DFT results

Q: What does r²SCAN give for Cr₄ZnSiB₄ in Cmmm?
A: The mass per unit volume is 6.31 g cm⁻³, the ΔE vs. competing phases is 92 meV atom⁻¹, the energy of cohesion is 4.74 eV atom⁻¹ and the DOS at EF is 0.38 per eV per atom.

Task: estimate the Tersoff (force field) result for ordered Ge₀.₇₅Si₀.₂₅ in P3m1 (-3% biaxial strain in the (0001) plane).
Answer: ΔE vs. the undeformed cell 25.01 meV atom⁻¹ and half-trace of the in-plane stress tensor (compression negative) -6.333 GPa

Q: What does r²SCAN give for AgSn₃ in P-6m2 (remark: doubtful)?
A: The average Fermi velocity is 10.56 10⁵ m/s.

Task: estimate the r²SCAN+rVV10 result for Cs₂HgSiO₄ in C2.
Answer: mass per unit volume 6.29 g cm⁻³, ΔE vs. competing phases 36 meV atom⁻¹ and energy of cohesion 4.30 eV atom⁻¹

Task: estimate the PBE result for Tl₃GaCl₅ in P-3.
Answer: mass per unit volume 4.64 g cm⁻³, ΔE vs. competing phases 15 meV atom⁻¹ and energy of cohesion 2.82 eV atom⁻¹

Task: estimate the PBEsol result for beta-BaCu₂S₂ (+2% uniaxial strain along [100]).
Answer: min. optical phonon freq. at Γ (imag. as negative) 74.08 1/cm

Task: estimate the PBEsol result for fluorite CdF2 in Fm-3m (-1.6% biaxial strain in the (001) plane).
Answer: cell volume per atom 12.8 Å³/atom
Experiment gives unstrained CdF2 (Fm-3m) a volume of 13.03 Å³/atom (diffraction).

Q: What does Boltzmann equation in PET-MAD, on a structure that the potential relaxed and DFT didn't give for SrBi₂O₆ in P-31m (temperature: 300)?
A: The mean phonon thermal conductivity κph at 300 K from the Peierls-Boltzmann equation with a learned interatomic potential is 6.03 W/(m·K), the phonon thermal conductivity in the direction of highest conductivity at 300 K from Boltzmann transport calculations with an ML potential is 7.18 W/(m·K), the smallest principal value of the MLIP-based BTE lattice thermal conductivity tensor at 300 K is 3.73 W/(m·K), the κL,max/κL,min at 300 K (MLIP, BTE) is 1.93, the orientation-averaged phonon thermal conductivity at 300 K excluding phonon-isotope scattering (BTE with MLIP force constants) is 6.04 W/(m·K) and the phonon ⟨Γ/ω⟩ at 300 K (MLIP, BTE) is 1.2 %.